compound  space group  case  theory  calculated energy band gap [eV]  experiment
bcc sodium  -  8 GPa  GGA-PBEsol  0.0  Na (bcc, Im-3m) at ambient pressure: band gap 0 eV (a metal, no gap)
cubic double perovskite strontium aluminum niobate  -  -  DD-r²SCANH with spin-orbit coupling  5.5  -
NaBO2 (sodium metaborate)  P6_3/m, No. 176  -  HSE06 hybrid DFT  5.7  -
Cs2TlI3  P-3m1, No. 164  -  HSE06 hybrid DFT  3.8  -
RbKNa  P4/nmm, No. 129  -  vdW-DF3-opt2  0.0  -
Tl4In3GaSe8  P-42m  -  r2SCAN meta-GGA  1.0  -
Pb2MgTeO6  R-3, No. 148  -  r2SCAN meta-GGA  3.2  -
ZnTe  F-43m  -  GW (G₀W₀@PBE)  1.9  band gap 2.26 eV
LiAlS2  Pmc21  -  HSE06 hybrid DFT  4.4  -
KSnSb  P6_3mc, No. 186  -  rev-vdW-DF2  0.3  band gap 0.54 eV (powder, diffuse reflectance)
rock-salt NaCl  Fm-3m  +1.6% uniaxial strain along [110]  GW (G₀W₀@PBE)  8.0  unstrained NaCl (Fm-3m): band gap 8.75 eV (at an uncertain temperature)
purple plague (AuAl2)  Fm-3m  +1.6% biaxial strain in the (110) plane  WC  0.0  unstrained AuAl2 (Fm-3m): band gap 0 eV (a metal, no gap)